DFT-r2SCAN gives Ga5 Ni1 Y3 [P-62m] a density of 6.51 g/cm³, an energy above competing phases of 13 meV/atom, a cohesive energy of 4.20 eV/atom and a states at Fermi level of 0.25 per eV per atom.
When Au3 Sb4 Y3 (I-43d) is measured, the volume is 23.66 Å³/atom (diffraction). DFT-PBEsol predicts that Au3 Sb4 Y3 [I-43d] (compare: elements) has a volume in PBEsol of 23.53 Å³ per atom and a formation energy in PBEsol of -0.885 eV per atom.
DFT (LDA) gives α-KHF2 [I4/mcm] an electron effective mass of 0.56 electron masses.
r²SCAN+U+rVV10 gives CuTiBr4 [P21] a volume of 25.4 Å³ per atom.
rev-vdW-DF2 gives Ba3 F6 K1 [P-3m1] (spin-restricted) a formation energy of -3.54 eV per atom.
DFT-r2SCAN gives Cu1 H6 Sr2 [Fm-3m] a largest atomic moment of 0.25 μB, a magnetisation of 0.00 T, a size of the spin polarisation at Fermi level of 0.0 % and a lead of parallel spins over the best other order of -7 meV per magnetic atom.
DFT-PBE predicts that a (010)-oriented surface of Cd3 Hg1 Te5 Zn1 [Cm] (9.1-Å-thick slab) has a surface electron affinity of 3.83 eV.
DFT-r2SCAN gives SrFeRhAs2 [I-4m2] a volume of 19.9 Å³ per atom.
PET-OMat-S (machine-learned potential) gives As1 In1 N1 V1 [R3m] a lowest optical phonon at the zone centre (negative if imaginary) of 17.19 cm⁻¹.
DFT-HSE06 predicts that Ca1 Cl4 N2 Ti2 [C2/m] has a theoretical band gap of 3.12 eV.
r²SCAN+rVV10 gives Bi_{Se} (site 1 of 3) in Hf1 S1 Se3 Zr1 [P3m1] (1/12 substitution) (remark: doubtful) a net spin moment of the cell of 0.103 μB and a largest spin moment on one atom of 0.046 μB.
r²SCAN+rVV10 predicts that Cs1 H1 O1 [Pnma] has a density of 4.66 g/cm³, an energy above competing phases of -152 meV/atom and a cohesive energy of 3.45 eV/atom.
PET-OMAD-S (machine-learned potential) predicts that Au2 Rh1 Sc3 [P-3m1] has a bulk modulus of 118 GPa.
RPBE gives Ca3 N1 Sb1 [Pm-3m] (uniaxial strain ∥ [001]: -0.8%) a theoretical band gap of 0.47 eV.
r²SCAN+rVV10 gives Nb1 Se4 Tl3 [I-43m] a density of 6.99 g/cm³, an energy above competing phases of -44 meV/atom and a cohesive energy of 3.76 eV/atom.
DFT-r2SCAN gives AcCuSn [I41md] a formation energy of -0.59 eV per atom.